formula  symmetry  case  method  remark  result  experiment
Li5Tl2  #166  -  r2SCAN  -  Im ε_inter at ħω = 0.5 eV 60; Im ε_inter at ħω = 0.75 eV 32; Im ε_inter at ħω = 1 eV 23; Im ε_inter at ħω = 1.25 eV 15; Im ε_inter at ħω = 1.5 eV 11; Im ε_inter at ħω = 2 eV 6.7  -
Mg2SnSiP4  #82  (001)-oriented surface, top layer half a layer of P, then MgSi, from the bulk band edges  r2SCAN  -  surface IP 6.0 eV  -
RbNa2NiO2  #139  -  r2SCAN  -  avg. Bader vol. (Rb) 25.9 Å³; avg. Bader vol. (Na) 8.8 Å³; avg. Bader vol. (Ni) 21.2 Å³; avg. Bader vol. (O) 18.1 Å³  -
fischesserite (Ag3AuSe2)  -  interstitial hydrogen  HSE06  -  (0/1+) donor level above the valence band 0.89 eV; donor ionization energy (0/1+) 0.00 eV  -
In3B7N10  #174  -  r2SCAN  -  volumetric mass density 3.98 g/cm^3; energy relative to the most stable decomposition products 83 meV per atom; cohesive energy Ec 5.83 eV per atom  -
LaRhPdSn2  #11  -  r2SCAN  -  principal EFG component Vzz at the Pd site 6.28 ×10²¹ V/m²; (Vxx − Vyy)/Vzz at the Pd site 0.33; abs(CQ) for Pd 100 MHz; highest nuclear quadrupole resonance frequency of palladium 29.5 MHz  -
La2RhSi  #38  -  r2SCAN  -  Im ε_inter at ħω = 0.5 eV 48; Im ε_inter at ħω = 0.75 eV 41; Im ε_inter at ħω = 1 eV 35; Im ε_inter at ħω = 1.25 eV 30; Im ε_inter at ħω = 1.5 eV 24; Im ε_inter at ħω = 2 eV 21  -
Pt9Zn2Ga  #123  -  r2SCAN  -  unscreened Drude plasma energy 5.38 eV; minimum unscreened plasma energy over polarizations 4.81 eV; absorptance averaged over the solar spectrum in the opaque limit 35 %; daylight transmittance of a 10 nm film 12 %; width of the hyperbolic region 0.00 eV; mean interband ε″ (800–2500 nm) 33  -
AlB2-type LuB2  P6/mmm  -  r2SCAN  -  cell volume per atom 11 Å³/atom  volume 11.26 Å³/atom (diffraction)
amorphous Sb23Ge10Se67  -  -  r²SCAN+rVV10  a learned potential made the glass  harmonic heat capacity at 500 K 0.278 J g⁻¹ K⁻¹; harmonic heat capacity at 600 K 0.280 J g⁻¹ K⁻¹  -
Mg2ZnSeS2  Cmc21  N on S's site, in the growth that favours it most  r²SCAN with HSE06 band edges  -  ΔHf (EF = E_VBM + Eg/2) 1.57 eV  -
NaP15  #2  silicon dopant on a phosphorus site, Wyckoff site 2i, x = 0.34, y = 0.69, z = 0.93  r²SCAN+rVV10 with HSE06 band edges  further charges may be stable  acceptor ionization energy (1-/0) 0.93 eV; (1-/0) acceptor level below the conduction band 1.11 eV  -
indium gallium zinc oxide (InGaZnO4)  #10  zinc-on-gallium antisite defect next to a tin dopant on a gallium site, ordered mixed crystal  HSE06  -  pairing energy (Fermi level at the valence band maximum, isolated defects minus complex) 0.06 eV; pairing energy (Fermi level in the middle of the gap, isolated defects minus complex) 0.55 eV; pairing energy (Fermi level at the conduction band minimum, isolated defects minus complex) 0.55 eV; pairing energy (neutral defects, isolated defects minus complex) 2.92 eV  -
Sr3Al3Ge2SbO14  #150  gallium dopant on a germanium site  r²SCAN with HSE06 band edges  further charges may be stable  ZPL energy for electron capture by the 0 charge state 4.15 eV; Franck–Condon shift for electron capture at charge 0 1.27 eV; mean phonon energy Eph for capture of an electron by the 0 charge state 50 meV; Huang–Rhys factor (lower bound) for electron capture in the 0 charge state 25.6; peak photon energy emitted if electron capture by the 0 charge state is radiative 2.88 eV  -
Si2Se  #63  iodine dopant on a selenium site, at the allowed chemical potentials that minimize its formation energy  r²SCAN+rVV10 with HSE06 band edges  -  energy of formation for net charge +1 with the electron chemical potential at the VBM 1.47 eV; energy of formation for net charge 0 with the electron chemical potential at the VBM 1.92 eV  -
magnesium carbodiimide (MgCN2)  #166  +2.25% shear deformation between [11-20] and [1-100]  G0W0+BSE  -  lowest direct exciton binding energy 1.480 eV; refractive index at 589 nm including excitonic effects 1.869  -
SrZnCr(PO4)2  #2  (001)-oriented surface, top layer Sr, then O, from the bulk band edges  HSE06  -  surface IP 4.1 eV  -
La2PtO4  Cmce  at 600 K  r2SCAN  -  100 × F_cubic/F_harmonic at classical thermal displacements 25; four-phonon share of heat-carrying phonon scattering in per cent 26; 100 × κC/(κP + κC) 12  -
NaCd2AlSe4  I-42m  -  r²SCAN+rVV10  -  cell volume per atom 27 Å³/atom  -
monolayer Sb2Te3 on Ru(0001)  -  -  r²SCAN+rVV10 with HSE06 band edges  the sheet didn't stay whole; this method failed a lab check: a barrier's change between two contacts, against spectra  Schottky barrier Φn -0.316 eV; Schottky barrier Φp 1.05 eV  -
a-O71.43Ta28.57  -  interstitial bromine, site-averaged  HSE06  this method failed its lab check; a learned potential made the glass  defect U_eff, charge state 0 -0.82 eV  -
Co2PtSiGe  Amm2  at 2 GPa  PET-OMat-S (machine-learned potential)  -  cell volume per atom 14 Å³/atom  -
Pd9AuAl2  P4/mmm  -  r2SCAN  -  average Pd Bader charge -0.38 e; average Au Bader charge -0.17 e; average Al Bader charge 1.78 e  -
caesium silver iron chloride (Cs2AgFeCl6)  #225  (110)-oriented surface, 14.3-Å-thick slab  r2SCAN  not the ground state  surface electron affinity χ 5.4 eV  -